Calculated properties

Experimentally, unstrained Ti2S3 (phase not stated) has a density of 3.58 g/cm³. Calculations on dititanium trisulfide (Ti2S3) in R-3 (+3% strain applied along the [11-20] axis) with r2SCAN yield a lattice parameter c of 17.16 angstrom, a crystal density of 3.543 g cm⁻³, an average distance from each atom to its closest neighbor of 2.452 angstrom, a shortest S–neighbor distance in the first coordination shell of 2.444 angstrom, a distance from S to its farthest first-shell neighbor of 2.507 angstrom and an average strain perpendicular to the loading direction of -0.628 %. Measurements on unstrained PtMn (P4/mmm) find c = 3.67 Å (powder). Calculations on PtMn in P4/mmm (biaxially strained by +3% in the (100) plane) with PBEsol yield a lattice parameter c of 3.808 angstrom, a crystal density of 14.27 g cm⁻³, an average distance from each atom to its closest neighbor of 2.704 angstrom, a shortest Mn–neighbor distance in the first coordination shell of 2.704 angstrom, a distance from Mn to its farthest first-shell neighbor of 2.824 angstrom and a lattice strain perpendicular to the (100) planes of -1.364 %. Calculations on Mg3Hf3NiPd5 in Cmm2 (under 8 GPa) with r2SCAN (remark: doubtful: two programs disagree under PBEsol) yield a lattice parameter c of 6.325 angstrom and a distance from Mg to its farthest first-shell neighbor of 3.273 angstrom. Calculations on TiRhCu2 in I4/mmm (+1.5% strain applied along the [100] axis) with r2SCAN yield a lattice parameter c of 8.118 angstrom, a crystal density of 8.833 g cm⁻³, an average distance from each atom to its closest neighbor of 2.537 angstrom, a shortest Cu–neighbor distance in the first coordination shell of 2.537 angstrom, a distance from Cu to its farthest first-shell neighbor of 2.724 angstrom and an average strain perpendicular to the loading direction of -0.613 %.